First-principles data

zinc germanium diarsenide [Pmc21] | HSE | calculated bandgap energy: 0.4 eV; vs lab value: ZnGeAs2 (I-42d): band gap = 1.15 eV
Ni2CuSn [I4/mmm], +2% equibiaxial strain in (001), other strain components zero | GGA-PBEsol | wavenumber of the lowest-lying optical phonon at the Brillouin zone centre (negative if imaginary): 137.5 cm-1
BaIn2Te4 [Cccm] | r²SCAN | B_0: 21 GPa
lithium metatantalate [Cmmm] | HSE03 | calculated bandgap energy: 3.6 eV; vs lab value: LiTaO3 (R3c): band gap = 4.71 eV (UV absorption edge)